compound & symmetry & system & functional & remark & result & lab value \\
\hline
anti-bixbyite Mg$_{3}$P$_{2}$ & - & Cu$_{\mathrm{Mg}}$ & r²SCAN with HSE06 band edges & - & unpaired electron count at charge +1 2; unpaired electron count at charge 0 1; unpaired electron count at charge -1 0.00 & - \\
SnSr$_{2}$Te$_{3}$ & Immm, orthorhombic & 119Sn Mössbauer effect & r²SCAN+rVV10 & - & isomer shift (IS) at the Sn site relative to CaSnO$_{3}$ or SnO$_{2}$ 3.78 mm/s; ΔE$_{Q}$(Sn) -0.09 mm/s; principal component of the electric field gradient at the tin site 1.03 ×10²¹ V/m²; (V$_{xx}$ − V$_{yy}$)/V$_{zz}$ at the Sn site 0.60 & - \\
TiUAlO$_{6}$ & P$\bar{3}$1c, trigonal & - & HSE06 & - & computed bandgap energy 3.5 eV & - \\
Al$_{2}$SrO$_{4}$ & Fd$\bar{3}$m, cubic & - & HSE06 & - & computed bandgap energy 5.0 eV & Al2SrO4 (P21): optical gap 6.5 eV (onset of fundamental absorption in VUV spectra) \\
ScZnF$_{5}$ & C2/c, monoclinic & mobile electrons & HSE06+SOC & - & S (600 K, doping 1e+18 cm⁻³) -537 μV/K; S (600 K, doping 1e+19 cm⁻³) -341 μV/K; S (600 K, doping 1e+20 cm⁻³) -162 μV/K; S (600 K, doping 1e+21 cm⁻³) -25 μV/K & - \\
Ti$_{4}$N & C2/m, monoclinic & - & r2SCAN & - & magnetization M 0.0 μ_B/atom & - \\
SnAgF$_{6}$ & P$\bar{1}$, triclinic & at 300 K & r2SCAN & - & cubic force at classical thermal amplitudes (% of harmonic) 21; four-phonon percentage of the total scattering rate of heat-carrying phonons 23; coherence contribution to lattice thermal conductivity in percent 12 & - \\
orthorhombic Ga2Se3 & Imm2 & - & r²SCAN+SOC & The undoped crystal's own electrons and holes change the coefficient by 10 μV/K or more up to 10¹⁸ per cm³ at 900 K, and the second set's often at heavier doping and lower temperature too. Those values hang on the gap, and on giving electrons and holes the same relaxation time. r2SCAN usually makes a gap too narrow. HSE06 gives these bands a gap of 1.61 eV & intrinsic a-axis thermopower at 600 K -296 μV/K; intrinsic a-axis thermopower at 900 K -192 μV/K; thermopower S (undoped, b direction, 600 K) -904 μV/K; thermopower S (undoped, b direction, 900 K) -646 μV/K; thermopower S (undoped, c direction, 600 K) -815 μV/K; thermopower S (undoped, c direction, 900 K) -585 μV/K & - \\
ZnNi$_{3}$Ca$_{4}$ & Pmm2, orthorhombic & - & r2SCAN & - & G 21.8 GPa; tensile modulus 55.8 GPa; Poisson's ratio ν 0.28; mass density 3.65 g/cm³; bulk modulus under hydrostatic loading 42.5 GPa; elastic anisotropy index Aᵁ 0.31 & - \\
BaAs$_{2}$S$_{4}$ & P1, triclinic & - & r²SCAN+rVV10 & - & NN As–S separation 2.17 Å; NN Ba–S separation 3.15 Å & - \\
Cu$_{3}$BaSi$_{2}$ & C2/m, monoclinic & - & r2SCAN & - & interband imaginary permittivity ε″ at 0.5 eV 49; interband imaginary permittivity ε″ at 0.75 eV 29; interband imaginary permittivity ε″ at 1 eV 26; interband imaginary permittivity ε″ at 1.25 eV 20; interband imaginary permittivity ε″ at 1.5 eV 20; interband imaginary permittivity ε″ at 2 eV 13 & - \\
CrCs$_{2}$Cl$_{4}$ & I4/mmm, tetragonal & - & r²SCAN+rVV10 & - & local magnetic moment on Cr 3.49 Bohr magnetons & - \\
SrRbBr$_{3}$ & R$\bar{3}$, rhombohedral & - & r²SCAN+rVV10 & - & electron band mass 0.40 mₑ & - \\
C$_{15}$H$_{12}$S$_{8}$ & P2$_{1}$/c, monoclinic & - & r²SCAN+rVV10 & - & m*$_{DOS}$ (electrons) 15 mₑ; CB effective density of states at room temperature 1.5e+21 cm^-3; energy distance from the lowest conduction band to the next 0.00 eV; effective mass (holes) 2.4 mₑ; m*$_{DOS}$,h 3.7 mₑ; VB effective density of states at room temperature 1.8e+20 cm^-3 & - \\
Ca$_{2}$Sb$_{2}$O$_{2}$Se$_{3}$ & C2/m, monoclinic & - & r²SCAN+SOC & The undoped crystal's own electrons and holes change the coefficient by 10 μV/K or more up to 10¹⁸ per cm³ at 600 K and up to 10¹⁹ at 900 K, and the second set's often at heavier doping and lower temperature too. Those values hang on the gap, and on giving electrons and holes the same relaxation time. r2SCAN usually makes a gap too narrow. HSE06 gives these bands a gap of 0.63 eV & relaxation-time-normalized electrical conductivity of the undoped crystal at room temperature 0.00071 ×10¹⁸ per Ω m s; relaxation-time-normalized electrical conductivity of the undoped crystal at 600 K 0.11 ×10¹⁸ per Ω m s; relaxation-time-normalized electrical conductivity of the undoped crystal at 900 K 0.75 ×10¹⁸ per Ω m s & - \\
ordered GeSe$_{0.75}$S$_{0.25}$ & P$\bar{1}$, triclinic & F$_{\mathrm{Se}}$, site 2i at 0.3 0.81 0.85, in the growth that favours it most & r²SCAN+rVV10 with HSE06 band edges & - & charge-state +1 formation energy (E$_{F}$ at the VB maximum) 0.52 eV; charge-state 0 formation energy (E$_{F}$ at the VB maximum) 1.77 eV; charge-state -1 formation energy (E$_{F}$ at the VB maximum) 2.55 eV & - \\